First-principles data

Formula, Symmetry, Case, Functional, Remark, Result, experiment
Sn2AlNbO6, Pmm2, -, SCAN+rVV10, doubtful, direction-averaged hole mass m_h (harmonic mean) 0.464 m0, -
M-YTaO4, C2/c, interstitial Y, r2SCAN with HSE06 band edges, -, trap level E_t − E_v (3-/2-) 5.37 eV; trap depth E_c − E_t (3-/2-) 0.34 eV, -
Si2C3, I-4m2, -, DD-r2SCANH, -, computed minimum direct energy gap 2.821 eV, -
Y3Mg2In4, C2/m, -, r²SCAN, -, wavelength of the dip in R(λ) 440 nm; reflectance at the dip 48 %, -
Hf2Nb2C3, C2/m, -, r²SCAN, -, E_form -0.86 eV per atom, -
gunningite (ZnSO4·H2O), -, -, r2SCAN+rVV10, -, mean atomic volume 9.6 Å^3/atom, volume = 9.83 Å³/atom (diffraction)
ordered AgSn0.5Si0.5Te2, Fmm2, at 300 K, r2SCAN+rVV10, -, lattice thermal conductivity κ_L in the a direction 0.52 W/m-K; b-direction phonon thermal conductivity k_ph 0.72 W/m-K; κ_lat (c axis) 0.34 W/m-K, -
β-MoNi4, -, -, SevenNet-l3i5 (machine-learned potential), -, mean atomic volume 11.7 Å^3/atom, volume = 11.66 Å³/atom (diffraction)